formula	space group	system	experiment	functional	remark	result
hexagonal La-Pd-Zn-In compound La3Pd2ZnIn3	No. 189	-	-	r2SCAN meta-GGA	-	ħω_p 2.67 eV; vF,rms 3.76 ×10⁵ m/s; ρ·λ 28.6 ×10⁻¹⁶ Ω m²; minimum plasma frequency 2.03 eV; maximum plasma frequency 3.64 eV; resistivity–mean free path product along the best axis 17.2 ×10⁻¹⁶ Ω m²
orthorhombic rhodium vanadate	No. 30	-	-	r2SCAN meta-GGA	-	m*h,a 0.67 mₑ; hole effective mass along the b axis 1.8 mₑ; c-axis hole effective mass 2.0 mₑ
Ba2ZnSi2O7	C2/c	Al on Zn's site, in the growth that favours it most	-	r²SCAN with HSE06 band edges	further charges may be stable	formation energy for EF in the middle of the band gap -0.75 eV
orthorhombic TlTaS3 (thallium tantalum sulfide)	No. 62	-	a = 9.228, b = 3.503, c = 14.209 Å (diffraction, on the paper's own axes)	HSE06+D3	-	unit-cell edge length a 9.042 Å; cell parameter along the b axis 3.467 Å; c 14.021 Å
rhombohedral Sn2SeS3	No. 166	biaxially strained by +2.4% in the (0001) plane, cell otherwise fixed	-	DFT (PBEsol)	doubtful	εs 15.0
LaHg2	P6/mmm	-	-	r2SCAN meta-GGA	-	formation enthalpy -0.58 eV/atom
CsCl-type CuBe	-	-	-	r2SCAN meta-GGA	-	formation enthalpy -0.11 eV/atom
(011)-oriented triclinic C5H10N7NaO2 surface	No. 2	terminated by 2 H over HO	-	r²SCAN+rVV10	-	energy of filled surface states above the top of the valence band 0.13 eV; unoccupied surface-state depth (Ec − Ess) 0.15 eV; direction-averaged surface stress (tensile positive) 0.1 N/m
orthorhombic DyPN2	No. 59	-	-	r2SCAN meta-GGA	-	electron effective mass mn* (density of states) 1.1 mₑ; conduction band effective density of states Nc at 300 K 2.8e+19 cm^-3; splitting between the lowest and second-lowest conduction bands 0.00 eV; hole eff. mass 0.70 mₑ; DOS effective mass m*_DOS (holes) 1.4 mₑ; NV (300 K) 4.3e+19 cm^-3
rhombohedral Zn4InAs3 (zinc indium arsenide)	No. 166	p-type transport	-	HSE06+SOC	-	thermopower at 600 K for a doping level of 1e+18 cm⁻³ -13 uV/K; thermopower at 600 K for a doping level of 1e+19 cm⁻³ -12 uV/K; thermopower at 600 K for a doping level of 1e+20 cm⁻³ -11 uV/K
ZnO(0001)/HfSn interface	-	-	-	r2SCAN meta-GGA	-	interfacial energy -2.70 J/m2
rhombohedral Mn3Sn2V(PO4)6	No. 146	-	-	r²SCAN+U	-	mean Bader charge on manganese atoms 1.81 e; mean Bader charge on tin atoms 2.15 e; mean Bader charge on vanadium atoms 2.33 e; mean Bader charge on phosphorus atoms 3.89 e; mean Bader charge on oxygen atoms -1.48 e
AgAuSn2	R3m	-	-	r2SCAN meta-GGA	-	first-neighbor distance r(Au–Sn) 2.82 Å; first-neighbor distance r(Ag–Au) 2.90 Å
sillenite-type Bi12GeO20	-	vanadium on the Ge site	-	HSE06 hybrid DFT	further charges may be stable	ε(+/0) − Ev 3.02 eV; donor ionization energy (+/0) 0.60 eV
calcium oxide	-	(111)-plane biaxial strain: -1.6%	unstrained CaO (Fm-3m): volume 13.94 Å³/atom (298 K, diffraction)	DFT (PBEsol)	-	mean atomic volume 13.2 Å³ per atom
orthorhombic Ni5N (nickel nitride)	No. 65	(010) surface plane	-	r2SCAN meta-GGA	-	specific surface energy 0.71 J/m2